DFT results

Li$_{2}$S$_{3}$Si [Pna2$_{1}$] / DFT (r2SCAN) / magnetic moment per atom 0.00 μB per atom
Al$_{2}$B$_{4}$MoTc$_{3}$ [Cmcm] / DFT (r2SCAN) / magnetic moment per atom 0.00 μB per atom
B11 AgTi, (001) in-plane biaxial strain of +1.5% / MACE-MPA-0 (machine-learned potential) / atomic volume 17.7 A^3/atom; vs observed: unstrained AgTi (P4/mmm): volume = 17.17 Å³/atom (diffraction)
4H-SiC, doped with 10^20.2 cm⁻³ Al, grown at 2200 °C with anion share 1 / HSE06 defect energies in mass action / decimal logarithm of the hole number density per cubic centimetre 19.21 / log10 of the compensating charge concentration in cm⁻³ 17.26 / supersaturation Δμ -0.0959 eV